How well do first-principles methods describe rock-salt YS?

### Shear modulus
| source | value | notes |
|---|---|---|
| SCAN | 47.3 GPa | calculated |
| HSEsol | 50.2 GPa | calculated |
| PET-OMat-S (machine-learned potential) | 27.66 GPa | calculated |
| SevenNet-0 (machine-learned potential) | 28.39 GPa | calculated |
| rev-vdW-DF2 | 45.8 GPa | calculated |
| LDA | 51.45 GPa | calculated |
| PBE0 | 41.9 GPa | calculated |
| revTPSS | 46.3 GPa | calculated |
| PBE | 43.61 GPa | calculated |
| r²SCAN | 48.3 GPa | calculated |
| PBEsol | 47.59 GPa | calculated |
| HSE06 | 44.13 GPa | calculated |
| PET-MAD-S 1.6 (machine-learned potential) | 41.72 GPa | calculated |
| optB88-vdW | 45.83 GPa | calculated |
| lab | 48.9 GPa | from the elastic constants, on a single crystal |

### Poisson's ratio
| source | value | notes |
|---|---|---|
| PBE0 | 0.32 | calculated |
| PBEsol | 0.301 | calculated |
| r²SCAN | 0.29 | calculated |
| LDA | 0.302 | calculated |
| LAK | 0.295 | calculated |
| HSE06 | 0.297 | calculated |
| MS2 | 0.298 | calculated |
| revTPSS | 0.296 | calculated |
| B3LYP | 0.317 | calculated |
| r2SCAN+D3 | 0.292 | calculated |
| PBE | 0.3 | calculated |
| vdW-DF3-opt1 | 0.304 | calculated |
| BEEF-vdW | 0.302 | calculated |
| r2SCAN+D4 | 0.292 | calculated |
| lab | 0.284 | NaCl type, polycrystal |

### Transverse speed of sound
| source | value | notes |
|---|---|---|
| RPBE | 2.95 km/s | calculated |
| PET-OMat-S (machine-learned potential) | 2.41 km/s | calculated |
| optB88-vdW | 3.092 km/s | calculated |
| vdW-DF3-opt2 | 3.09 km/s | calculated |
| HSE06 | 3.025 km/s | calculated |
| PBE | 3.051 km/s | calculated |
| LDA | 3.184 km/s | calculated |
| revTPSS | 3.11 km/s | calculated |
| PBEsol | 3.102 km/s | calculated |
| PW91 | 3.011 km/s | calculated |
| MS2 | 3.13 km/s | calculated |
| r²SCAN | 3.18 km/s | calculated |
| BLYP | 2.91 km/s | calculated |
| vdW-DF2 | 2.88 km/s | calculated |
| lab | 3.18 km/s | from the elastic constants, on a single crystal |
| lab | 3181 m/s, or 3.181 km/s | NaCl type, polycrystal |

### C12
| source | value | notes |
|---|---|---|
| r2SCAN0 | 35.1 GPa | calculated |
| BLYP | 28.8 GPa | calculated |
| PBEsol | 24.51 GPa | calculated |
| optB86b-vdW | 25.5 GPa | calculated |
| PBE | 26.29 GPa | calculated |
| rev-vdW-DF2 | 25.1 GPa | calculated |
| PET-OMat-S (machine-learned potential) | 30.32 GPa | calculated |
| vdW-DF3-opt1 | 27.02 GPa | calculated |
| HSE06 | 29.93 GPa | calculated |
| SCAN | 29.3 GPa | calculated |
| vdW-DF-cx | 24.9 GPa | calculated |
| optB88-vdW | 22.73 GPa | calculated |
| LDA | 27.8 GPa | calculated |
| r²SCAN | 29 GPa | calculated |
| lab | 20 GPa | - |